Zr2TiNi4Sb4 (space group I-42m) / r2SCAN meta-GGA / calculated least direct gap 0.99 eV / calculated band gap with spin-orbit coupling 0.63 eV
PtRhSe4 (space group P2/m) / r2SCAN+rVV10 / layer thickness between outermost nuclei 2.75 Å / layer spacing in the crystal 5.02 Å / shortest contact between layers 3.23 Å
orthorhombic SrErAgSi3 (space group No. 69) / HSE06 hybrid DFT (remark: 4f levels left out) / calculated band gap 0.00 eV
Rb4PaNp3Te8 (space group R-3m) / r2SCAN+rVV10 / states at the Fermi level per eV per atom of its element (Pa 6d) 0.39 / states at the Fermi level per eV per atom of its element (Pa 5f) 1.68 / states at the Fermi level per eV per atom of its element (Np 6d) 0.33 / states at the Fermi level per eV per atom of its element (Np 5f) 0.079 / states at the Fermi level per eV per atom of its element (Te 5s) 0.002 / states at the Fermi level per eV per atom of its element (Te 5p) 0.030
rhombohedral potassium hexafluoroiridate(V) (space group No. 148), (02-21) face, outermost layer F, subsurface half a plane of K and F, from the bulk band edges / HSE06 hybrid DFT / surface electron affinity 6.34 eV
tetragonal Ga4GeSb2Se (space group No. 121), electrons as charge carriers / r2SCAN+SOC (remark: The undoped crystal's own electrons and holes change the coefficient by 10 μV/K or more up to 10¹⁸ per cm³ at 600 K and up to 10¹⁹ at 900 K, and the second set's often at heavier doping and lower temperature too. Those values hang on the gap, and on giving electrons and holes the same relaxation time. r2SCAN usually makes a gap too narrow. HSE06 gives these bands a gap of 0.58 eV) / Seebeck coefficient at 300 K (doping 1e+18 per cm³) -255 μV/K / Seebeck coefficient at 300 K (doping 1e+19 per cm³) -130 μV/K / Seebeck coefficient at 300 K (doping 1e+20 per cm³) -44 μV/K
rhombohedral Ba2LuBiO6 (space group No. 148), electrons as charge carriers / HSE06+SOC / Seebeck coefficient at 300 K (doping 1e+18 per cm³) -366 μV/K / Seebeck coefficient at 300 K (doping 1e+19 per cm³) -179 μV/K / Seebeck coefficient at 300 K (doping 1e+20 per cm³) -53 μV/K
hexagonal Ta2GeC (space group No. 194) / Eliashberg theory (on r2SCAN's linear response, with PBEsol's spin-orbit correction) / product of λ and the phonons' mean square energy in r2SCAN, with any correction for spin-orbit coupling 489 meV² / logarithmic mean energy of the phonons that couple in r2SCAN, with any correction for spin-orbit coupling 22.0 meV
monoclinic CuAu2F8 (space group No. 14) / r2SCAN meta-GGA / sizes of spin moments (with spin-orbit coupling, Cu) 0.77 μB / net spin moment (with spin-orbit coupling) 1.00 μB per formula unit
monoclinic Rb2AuCuTe2 (space group No. 12) / r2SCAN meta-GGA / hole mass (harmonic mean over directions) 0.397 m_e
monoclinic Y4ScGa3C4O4 (space group No. 6) / DFT (PBEsol) / mean electron mass 0.46 m_e
MgInAlF6 (space group P312) / r2SCAN meta-GGA / band edge's slope at 300 K (conduction edge at a fixed lattice) -0.72 meV/K / band edge's zero point shift (conduction edge at a fixed lattice) -246 meV / band edge's shift at 300 K (conduction edge at a fixed lattice) -403 meV
monoclinic CsFeH3CP2O10 (space group No. 14) / r2SCAN+U+rVV10 shifted to the HSE06 gap / refractive index at 589 nm (at 14° from c) 1.62 / refractive index at 589 nm (at 14° from a) 1.64 / refractive index at 589 nm (along b) 1.70
tetragonal BaZrN2 (space group No. 122) / PET-MAD-S 1.6 (machine-learned potential) / elastic constant C44 38.40 GPa / Poisson's ratio (Hill average) 0.363 / longitudinal speed of sound in a polycrystal 4.689 km/s / transverse speed of sound in a polycrystal 2.177 km/s / elastic Debye temperature 271.9 K
tetragonal ThPdP2 (space group No. 119) / r2SCAN meta-GGA / states at Fermi level with spin-orbit coupling 0.27 per eV per atom
tetragonal Nb3Ga2(211) surface (space group No. 127), outermost layer Nb, subsurface Nb and 2 Ga and, on the other side, outermost layer Nb, subsurface 2 Ga / r2SCAN meta-GGA / mean surface energy 2.29 J/m² / mean tensile surface stress averaged over directions 2.3 N/m
monoclinic Ag2MoTe4O12 (space group No. 15) / r2SCAN meta-GGA / elastic constant (C46) -5.8 GPa
tin gallium zinc oxide glass (Sn0.4Ga0.36Zn0.24O1.58) / r2SCAN+rVV10 (remark: a learned potential made the glass) / density 5.979 g/cm³ / Young's modulus 121.884 GPa / mean coordination of the cations 5.185 / mean bond length 1.999 Å / formation energy -1.803 eV/atom
ErAg2In (space group Fm-3m) / r2SCAN meta-GGA / colour CIELAB (L*) 81 / colour CIELAB (a*) -3 / colour CIELAB (b*) 8 / colour CIELAB (C*) 9
BePd contact on Ga2AsP(110) / r2SCAN with HSE06 band edges (remark: this method failed its lab check) / electron barrier 1.03 eV / hole barrier 0.78 eV
HP1-SiS2 (space group P21/c) / r2SCAN+D3(BJ) / volume 22.7 Å³/atom; vs experiment: SiS2 (I-42d): volume 21.34 Å³/atom (diffraction)
Te (space group R-3), at 1 GPa / PET-OMAD-S (machine-learned potential) / lowest optical phonon at the zone centre (negative if imaginary) 68.30 cm⁻¹
trigonal HfTi2SSe5 (space group No. 156) / r2SCAN meta-GGA / density of states within about 0.2 eV of the Fermi level 0.150 states/eV per atom
tetragonal MnCo3Ir12 (space group No. 123) / r2SCAN meta-GGA / calculated band gap 0.00 eV